Computed values

formula & symmetry & system & functional & result & experiment \\
\hline
1T-tantalum ditelluride & P-3m1, #164 & no spin & r2SCAN+D4 & volume per atom 27.8 Å^3/atom & TaTe2 (C2/m): volume = 26.32 Å³/atom (diffraction) \\
Cd1 F1 O2 Sb1 & P2_1/c, #14 & - & r2SCAN+rVV10 & mass per unit volume 5.40 g/cm3; formation energy ΔEcp relative to the most competing phases 42 meV per atom; atomization energy per atom 3.83 eV atom⁻¹ & - \\
KLu5Se8 (potassium lutetium selenide) & C2/m, #12 & - & r2SCAN+rVV10 & effective electron mass in the b direction 0.22 m₀; electron effective mass at 29° from the normal to the ab plane 0.97 m₀; effective electron mass at 7° to the [10−1] direction 1.6 m₀ & - \\
SrReF6 (strontium rhenium fluoride) & R-3, #148 & - & HSE06 hybrid DFT & volume per atom 20.8 Å^3/atom & - \\